DFT results

According to r2SCAN+rVV10, CmPSe4 in P-1 has an average volume per atom of 27.5 Å³/atom.
At the r²SCAN level, AuZn5 in P-62m (biaxially strained by -1% in the (0001) plane) shows a density of states within about 0.2 eV of the Fermi energy of 0.177 states/eV per atom, an energy difference ΔE with respect to the unstrained lattice of 1.951 meV per atom and a mean in-plane stress (negative in compression) of -1.962 GPa.
According to r2SCAN+rVV10, P4/mmm FePt(100) on R-3m CdCN2(01-12) (remark: this method failed a lab check: work of separation) has a separation work of 1.49 J/m2.
According to PBEsol, SrCa3Cl8 in Pm-3m (remark: doubtful: the cell and its end members may not have kept one structure) has a mixing energy relative to SrCl2 and CaCl2 in the Fm-3m structure of 5.322 meV per atom.
According to r2SCAN+rVV10 and r2SCAN, ZnIn2Te2S2 in P1 (remark: signs depend on the cell's orientation) has an e21 of 0.02 C/m2, an e22 of -0.01 C/m2, an e23 of 0.01 C/m2, an e24 of 0.05 C/m2, an e25 of 0.18 C/m2 and an e26 of 0.03 C/m2.
According to r²SCAN, Ag2BaLaO4 in P4/mmm has a G of 39 GPa and a modulus of elasticity in tension of 104 GPa.
At the r²SCAN level, AlGe in Imm2 shows an interband ε_2 at 0.5 eV of 2.3, an interband ε_2 at 0.75 eV of 2.9, an interband ε_2 at 1 eV of 4.3, an interband ε_2 at 1.25 eV of 3.3, an interband ε_2 at 1.5 eV of 4.8 and an interband ε_2 at 2 eV of 6.3.
According to r²SCAN, AsBaPd2Sn in P4/nmm has an interband ε_2 at 0.5 eV of 42, an interband ε_2 at 0.75 eV of 35, an interband ε_2 at 1 eV of 25, an interband ε_2 at 1.25 eV of 17, an interband ε_2 at 1.5 eV of 16 and an interband ε_2 at 2 eV of 9.3.
According to PBEsol, ordered ZnS0.5Se0.25Te0.25 in P3m1 (uniaxial strain ε = +2% along [0001]) has an energy difference ΔE with respect to the unstrained lattice of 2.729 meV per atom and a σ (uniaxial, tension positive) of 2.182 GPa.
At the r2SCAN+rVV10 level, AgAlIr2Zn6 in R-3m shows a formation energy of -0.23 eV/atom.
When Cd5SeTe4 (alloy, F-43m) is measured, the band gap is 1.43 eV (photoluminescence). At the HSE06 level, Cd5SeTe4 in R3m shows a computed bandgap of 1.24 eV.
According to PET-OMat-S (machine-learned potential), HfMoO6V2 in R3 (remark: without LO-TO splitting) has a highest optical phonon frequency at Γ of 676 cm⁻¹.
According to r²SCAN, BiCSnY4 in Cmcm has a worst-axis resistivity scaling figure of merit ρ_0 × λ of 31.5 ×10⁻¹⁶ Ω m².
At the r2SCAN with HSE06 band edges level, the Li_Ca defect in scheelite-type calcium molybdenum oxide (defect formation energy minimized over growth conditions) shows a defect formation energy E^f for a mid-gap Fermi level of 0.84 eV.
At the PBEsol level, In3Ga2P2Sb3 in R3m shows a min. optical phonon freq. at Γ (imag. as negative) of 26.89 cm⁻¹.
At the r2SCAN+U level, Cr2F8FePb in P-1 shows a Bader partial charge averaged over Pb sites of 1.63 e, a Bader partial charge averaged over Fe sites of 1.62 e, a Bader partial charge averaged over Cr sites of 1.58 e and a Bader partial charge averaged over F sites of -0.80 e.
At the LDA level, ordered Hf0.25Zr0.75CoPtIn in P-43m (collinear uudd ordering) shows a total magnetic moment per atom of 0.00 μB per atom.
According to r2SCAN+rVV10, GaInMgTe4 in I-4 has a formation energy of -0.59 eV/atom.
At the r2SCAN+rVV10 with HSE06 band edges level, the V_Ga defect in Cu3Ga3Se2Te4 in C2 (4c position, (x, y, z) = (0.21, 0.99, 0.47), growth chemical potentials minimizing the defect's E_form) (remark: further charges may be stable) shows a defect formation energy at the valence band maximum (q = -2) of 2.53 eV and a defect formation energy at the valence band maximum (q = -3) of 3.04 eV.
At the r2SCAN+rVV10 level, BaIn2Se4 in Fddd shows a shallow-donor binding energy in the hydrogenic effective-mass approximation of 42.7 meV, an effective Bohr radius of a hydrogenic donor of 17.7 angstrom and a static relative permittivity ε_r screening a point charge of 9.6.
According to r²SCAN, Cs2H8Mg3 in C2/m has a ρ of 2.64 g cm⁻³, a formation energy with respect to competing phases of 34 meV per atom and an atomization energy per atom of 2.22 eV/atom.
At the r²SCAN level, As4FeMn in P2/m (remark: doubtful: it relaxed to a cell whose proportions differ from the given one's by over 8%) shows a total magnetic moment per atom of 0.34 μB per atom.
At the r2SCAN+U level, Co3H2O10RaV2 in R-3m shows a Co spin moment magnitude (with SOC) of 2.55 μ_B and a spin contribution to the total magnetic moment with SOC of 3.00 μB per formula unit.
At the r2SCAN with spin–orbit coupling level, hole carriers in P2S7 in P2_1/c shows a maximum PF/τ at 300 K of 7.2 ×10¹⁰ W/(m K² s), a maximum PF/τ at 600 K of 9.6 ×10¹⁰ W/(m K² s) and a maximum PF/τ at 900 K of 11 ×10¹⁰ W/(m K² s).